{"formula": "monoclinic SrCaAs2O7", "sg": "#14", "xc": "r²SCAN", "V/N [A^3/atom]": 15.3}
{"formula": "C15 ZrV2", "xc": "r²SCAN", "V/N [A^3/atom]": 17.0, "experiment": "volume = 17.23 Å³/atom (diffraction)"}
{"formula": "trigonal Bi2MnO6", "sg": "#162", "xc": "r2SCAN+rVV10", "V/N [A^3/atom]": 12.4}
{"formula": "K2Ge3O7", "sg": "Cmc21", "xc": "r2SCAN+rVV10", "V/N [A^3/atom]": 17.2}
{"formula": "AlB2-type scandium diboride", "xc": "PET-OMat-S (machine-learned potential)", "V/N [A^3/atom]": 10.1, "experiment": "volume = 10.08 Å³/atom (diffraction)"}
{"formula": "tetragonal lanthanum oxybromide", "sg": "#129", "xc": "r²SCAN", "V/N [A^3/atom]": 21.9, "experiment": "volume = 21.31 Å³/atom (diffraction)"}
{"formula": "rhombohedral KS3Br", "sg": "#160", "xc": "GGA-PBEsol", "V/N [A^3/atom]": 30.1}
{"formula": "Au", "sg": "Fm-3m", "case": "-1% biaxial strain in the (001) plane", "xc": "GGA-PBE", "V/N [A^3/atom]": 18.2, "experiment": "unstrained Au (Fm-3m): volume = 16.88 Å³/atom (293 K, diffraction)"}